Compound & Space group & System & Method & Result & experimental value \\
\hline
TiPt2Zn & I4/mmm, no. 139 & - & r2SCAN & net magnetization 0.00 Bohr magnetons per atom & - \\
SrRh2Si2 & I4/mmm, no. 139 & - & phonons alone in PBEsol, at 300 K & electron MFP at 300 K 14.0 nm & - \\
La4Bi3 & I-43d & - & a learned potential, quasi-harmonic to first order, on a structure that the potential relaxed and DFT didn't & orientationally averaged coefficient of linear thermal expansion α at 300 K from a machine-learned interatomic potential 11.1 10⁻⁶/K; linear thermal expansivity α averaged over 300–1000 K with a machine-learned force field 11.2 10⁻⁶/K; average Grüneisen parameter at 300 K from a machine-learning potential 1.57; MLIP-predicted isochoric thermal pressure coefficient at 300 K 1.93 MPa/K; linear thermal expansion coefficient along the a axis at 300 K from a machine-learning potential 11.1 10⁻⁶/K; b-axis CTE at 300 K (ML potential) 11.1 10⁻⁶/K & - \\
kappa-alumina & - & - & PBEsol, of the electrons alone, at long wavelengths & optical refractive index 1.805; double refraction 0.011 & Al2O3 (phase not stated): refractive index 1.76 (at 760 nm), size of the birefringence 0.008 \\
SrCa2Br6 & R-3 & - & r²SCAN+rVV10 & mass per unit volume 3.55 g/cm3; ΔE vs. competing phases 25 meV/atom; atomization energy per atom 4.00 eV/atom & - \\
10^19.55 cm⁻³ Na-doped SnSe from growth at 550 °C and anion share 1 & - & - & r²SCAN & log10 hole carrier concentration (cm-3) 20.15; base-10 logarithm of the compensating charge per cubic centimeter 14.59; log10 concentration at the solubility limit (at./cm³) 20.46; supersaturation expressed as a chemical potential difference -0.244 eV & - \\
ordered RbI3Br0.5Cl0.5 & P1, no. 1 & - & r²SCAN+rVV10 & volume 41.4 Å3/atom & - \\
NaTlTeCl6 & P312, no. 149 & - & HSE06 & calculated VBM–CBM gap 3.02 eV & - \\
ordered Li2Hg0.25Cd0.75Cl4 & P2/m, no. 10 & - & r²SCAN+rVV10 & net magnetization 0.00 Bohr magnetons per atom & - \\
BaGaSn & P3m1, no. 156 & - & r²SCAN+rVV10 & calculated VBM–CBM gap 0.00 eV & - \\
AgHgBr3 & Cc, no. 9 & - & r²SCAN+rVV10 & mass per unit volume 6.10 g/cm3; ΔE vs. competing phases 44 meV/atom; atomization energy per atom 2.13 eV/atom & - \\
Hf3Mo3SiAs2 & P-62m & - & r2SCAN & electron group velocity at the Fermi surface 2.80 10⁵ m/s & - \\
Mo3S4Se2 & Cm & sheet, 1 layer & PBE+D3(BJ) & cleavage energy 0.55 J/m^2 & - \\
ZrIr3B4 & P6_3/m, no. 176 & - & r²SCAN+rVV10 & enthalpy of formation -0.57 eV/atom & - \\
Rb4RaAs2 & Pnma, no. 62 & - & r²SCAN+rVV10 & volume 43.4 Å3/atom & - \\
GaAl2PSb2 & Cm, no. 8 & - & r2SCAN & directional harmonic mean hole mass ⟨1/mh*⟩⁻¹ 0.202 m0 & - \\
Cd3Ti4S8Cl6 & P-3, no. 147 & - & evGW0 from r²SCAN & Eg^dir (evGW₀) 1.39 eV & - \\
Bi2Te2S & R-3m, no. 166 & atomically thin sheet, 2-layer slab & PBE+D3(BJ) & cleavage energy 0.43 J/m^2 & - \\
La2O2Cl & P-3m1, no. 164 & - & r²SCAN+rVV10 & volume 20.6 Å3/atom & - \\
cubic perovskite rubidium calcium fluoride & - & - & r2SCAN & net magnetization 0.00 Bohr magnetons per atom & - \\
Li2Mg4Hf9N14 & R-3m, no. 166 & - & r²SCAN+rVV10 & calculated VBM–CBM gap 0.00 eV & - \\
PbZnGeO4 & Cc, no. 9 & - & r2SCAN & enthalpy of formation -1.65 eV/atom & - \\
MgInAlTe4 & I-4, no. 82 & - & HSEsol & calculated minimum direct band gap 2.36 eV; mass per unit volume 4.88 g/cm3; ΔE vs. competing phases -2 meV/atom & - \\
LaAlGe & I41md & +2.4% biaxial strain in the (001) plane & revPBE & volume 25.0 Å3/atom & unstrained LaAlGe (I41md): volume 23.23 Å³/atom (diffraction) \\